Calculated properties

Crystal & Space group & System & experimental value & Functional & Average volume per atom [Å3/atom] \\
\hline
ordered Ga$_{0.5}$Al$_{0.5}$N & P4/nmm, no. 129 & - & - & TPSS & 9.0 \\
SrGa$_2$ & P6/mmm, no. 191 & - & - & r²SCAN+D3(BJ)-ATM & 25.3 \\
ZnSe & - & pressure: 3 GPa & ZnSe (F-43m) at ambient pressure: volume = 22.55 Å³/atom (diffraction) & PET-OMAD-S (machine-learned potential) & 21.4 \\
RuNiSi$_2$ & P4/mmm, no. 123 & - & - & r²SCAN & 11.7 \\